DFT-r2SCAN gives Ti2NbCN2 (I4mm) (on the lattice of Zr2NbCN2) a mean nearest-neighbor separation of 2.165 angstrom and an average nearest-neighbor distance at the 6-coordinate Ti site of 2.280 angstrom.
DFT-HSE06 predicts that SrIBr (P3m1) has a calculated smallest direct band-gap energy E_g,dir of 5.13 eV. As measured, SrIBr (Pnma) has an optical gap of 5.7 eV (78 K).
r2SCAN+D3(BJ) predicts that CdCl2 (R-3m) has a cell volume per atom of 24.7 Å³ per atom. As measured, it has a volume of 24.94 Å³/atom (diffraction).
DFT (LDA) predicts that a two-dimensional (2D) nanosheet of tetragonal CuSnO2 (P4mm) (2-layer slab) (remark: doubtful) has a cleavage energy of 0.31 J/m^2.
DFT (LDA) gives TlYSe2 (I4/mcm) a directional harmonic mean hole mass ⟨1/m_h*⟩⁻¹ of 0.502 m_0.
DFT-r2SCAN gives tetragonal HfIr (P4/mmm) a density of 17.83 g/cc, a decomposition energy ΔE_d (compound minus competing phases) of 97 meV atom⁻¹, an E_coh of 7.70 eV/atom and a Fermi-level density of states of 0.74 per eV per atom.
DFT-PBE gives trigonal HfZrCAs (P3m1) a formation enthalpy of -0.83 eV/atom.
DFT-r2SCAN predicts that CsCu2Se2 (Pmm2) (wavelength: 633, thickness: 10) has a yellowness (b*) of -2, a CIELAB chroma C*_ab of 32, an integrated solar absorptance A_sol of an optically flat surface of 60 %, a visible light transmission (VLT) at 10 nm film thickness of 97 %, a spectral bandwidth of optical hyperbolicity of 1.64 eV and a polarization contrast in reflectance at 633 nm of 29 points.
a fit to the RPA's screening (on r2SCAN's bands) gives hexagonal MgAl6P6Te (P63) a range-separation parameter of 1.19 Å⁻¹.
r2SCAN+rVV10 gives orthorhombic KLuCdPo3 (Cmcm) a highest hole effective mass in any crystal direction of 1.49 m_0, an energy separation between the highest and second-highest valence bands at the VBM k-point of 0.20 eV, a minimum interband spacing to the next-higher band over near-edge electron states of 0.31 eV and a closest approach in energy of the top valence band to the next lower band around the VBM of 0.08 eV.
a fit to the RPA's screening (on r2SCAN's bands) gives cubic KTl2GaF6 (Fm-3m) a range-separation parameter of 1.31 Å⁻¹.
r2SCAN+rVV10 gives K7Si3C32F21 (P1) a formation enthalpy of -1.56 eV/atom.
PET-OMat-S (machine-learned potential) gives cubic Li3Cu (Pm-3m) a frequency of the lowest Γ-point optical mode (negative values denote imaginary frequencies) of 183.8 cm-1.
DFT-PBE predicts that WPtGe2 (Fm-3m) has a D(E) averaged from about 0.2 eV below to about 0.2 eV above E_F of 0.260 states/eV per atom, an average electron speed at the Fermi level of 6.665 10⁵ m/s, a direction-averaged Drude plasma frequency of 5.041 eV and a bulk resistivity × MFP, directional mean of 15.32 10⁻¹⁶ Ω m².
DFT-r2SCAN gives hexagonal CaTiGa4 (P6/mmm) a D(E) averaged from about 0.2 eV below to about 0.2 eV above E_F of 0.601 states/eV per atom.
DFT-PBE predicts that cubic MgAgGe (F-43m) (NM calculation) has a cell volume per atom of 20.7 Å³ per atom.